Calculated properties

Within DFT (r2SCAN), EuGe(PO₄)₂ (C2/m) is found to have an absolute value of the nuclear quadrupole coupling constant of germanium of 18.1 MHz, a maximum germanium nuclear quadrupole resonance (NQR) frequency of 3.00 MHz, a P-site Vzz of -2.99 ×10²¹ V/m² and a P-site field-gradient asymmetry parameter of 0.03.
Within r2SCAN+rVV10, P63/mmc Dy(10-10) on Fddd SrN6(001) (remark: this method failed a lab check: work of separation) is found to have a W_sep of 2.76 J/m².
Within DFT (r2SCAN), Mg7IrPt2 (P3m1) is found to have a PDOS(EF) of iridium 5d orbitals per eV per atom of Ir of 0.34 and a PDOS(EF) of platinum 5d orbitals per eV per atom of Pt of 0.11.
Ni₂Ga₂Sn (P3̄m1) was studied in DFT (PBEsol) (remark: without LO-TO splitting), where its maximum zone-center phonon frequency (no LO-TO splitting) equals 267 1/cm.
ThHfZr₄Ge₂O₁₆ (010) (P2) was studied in DFT (r2SCAN), where its surface formation energy equals 1.5 J/m².
Within Boltzmann equation in the hybrid HSE06+D3, VF2 (P-3m1) (temperature: 300) (remark: without scattering by spins) is found to have an average κL at room temperature (HSE06, BTE) of 25.96 W/m·K, a lowest principal lattice thermal conductivity (LTC) at room temperature from an HSE06 phonon BTE calculation of 3.78 W/m·K and a κph anisotropy ratio (max/min, 300 K, HSE06-BTE) of 9.80.
Within DFT (r2SCAN), La₂SiO₄Se (001) (Pbcm) (a half layer of LaSe termination above O, from the bulk band edges) is found to have an E_vac − E_CBM of 1.5 eV.
LuAuGe (P6₃mc) was studied in r2SCAN+SOC (remark: The undoped crystal's own electrons and holes change the coefficient by 10 μV/K or more up to 10²⁰ per cm³ at 300 K, up to 10²⁰ at 600 K and up to 10²⁰ at 900 K, and the second set's often at heavier doping and lower temperature too. Those values, of which some even have their sign reversed, hang on the overlap, and on giving electrons and holes the same relaxation time. r2SCAN can close a real gap), where its S (undoped, 300 K) equals -46 μV/K, its S (undoped, 600 K) equals -49 μV/K and its S (undoped, 900 K) equals -41 μV/K.
Sc₃In₃HfSe₈ (R3̄m) was studied in BEEF-vdW, where its bulk modulus B0 equals 34 GPa.
Within DFT (r2SCAN), CaIr₂Al₅ (Immm) is found to have a shortest Ir–Al distance of 2.40 Å and a shortest Ca–Ir distance of 3.26 Å.
La4Ru2Ag5 (P2/m) was studied in DFT (r2SCAN), where its hyperbolic bandwidth equals 0.00 eV and its mean ε2 over 800–2500 nm (interband only, no Drude term) equals 37.
Within hybrid DFT (HSE06), Lu₂Rh₂O₇ (Fd3̄m) is found to have a calculated energy gap of 0.8 eV.
Within r2SCAN+rVV10, Sn₂OF₂ (C2/m) is found to have a phonon free energy at 50 K of 39 meV/atom, a phonon free energy at 100 K of 34 meV/atom, a phonon free energy at 200 K of 15 meV/atom, a phonon free energy at 298 K of -14 meV/atom, a phonon free energy at 600 K of -144 meV/atom and a phonon free energy at 1000 K of -375 meV/atom.
Within DFT (r2SCAN), TiRhSi (P6̄2m) is found to have an interband contribution to ε2 at 3 eV of 21 and an interband contribution to ε2 at 5 eV of 8.7.
Within r2SCAN+rVV10, CsBa2SnS4Cl (I4/mcm) (at 600 K) is found to have a cubic anharmonic force as a percentage of the harmonic force at classical thermal displacements of 29, a four-phonon share of heat-carrying phonon scattering in per cent of 14 and an off-diagonal contribution to lattice thermal conductivity in percent of 30.
CaAg₂F₈ (I422) was studied in DFT (r2SCAN), where its powder SHG coefficient equals 0.00 pm/V and its d_max for E(2ω) ∥ E(ω) equals 0.00 pm/V.
Within DFT (r2SCAN), Ni₇Pt₄ (P1̄) is found to have an elastic stiffness C24 of 11.5 GPa, an elastic stiffness C25 of 8.0 GPa, an elastic stiffness C26 of -25.0 GPa, an elastic stiffness C34 of -23.3 GPa, an elastic stiffness C35 of 8.6 GPa and an elastic stiffness C36 of 24.5 GPa.
A strontium vacancy in Sr₂ZnN₂ (I4/mmm) (Δμ at the growth limit of lowest defect ΔHf) was studied in r2SCAN with HSE06 band edges, where its formation energy (EF = Eg/2) equals 4.11 eV.
Within DFT (r2SCAN), Ir₄PtAl₅ (P4/mmm) (remark: metallic, and in good metals electrons carry most of the heat) is found to have a Pugh's ductility index (B/G) of 2.22, a longitudinal wave velocity of 5.35 km s⁻¹, a shear-wave speed cs of 2.84 km s⁻¹, a Debye velocity of 3.17 km s⁻¹, a Debye temperature (ΘD) of 395 K and a minimum phonon thermal conductivity of 1.1 W/m·K.
Within DFT (r2SCAN), K₅InMo₄O₁₆ (C2/c) is found to have an atomic volume of 16 Å³ per atom. Experiment gives K5InMo4O16 (Cc) a volume of 16.25 Å³/atom (diffraction).
Within r2SCAN+U, CoFeAlO₄ (P4₁) is found to have an atomic volume of 10 Å³ per atom.
An indium-for-zinc substitution in ZnAl₂GeN₄ (I4̄2m) was studied in r2SCAN with HSE06 band edges, where its (+1/0) defect level above the top of the valence band equals 4.18 eV and its donor ionization energy (+1/0) equals 0.05 eV.
Within r2SCAN+rVV10, non-crystalline Ge₂₂Sb₁₃S₄₄Se₂₁ (remark: a learned potential made the glass) is found to have an average Born effective charge of Ge of 2.61 e, an average Born effective charge of S of -1.50 e, an average Born effective charge of Sb of 2.55 e and an average Born effective charge of Se of -1.18 e.
Within DFT (PBEsol), Nb4Li3 (P6/mmm) is found to have a lowest zone-center optical phonon frequency (negative if imaginary) of -119.3 1/cm.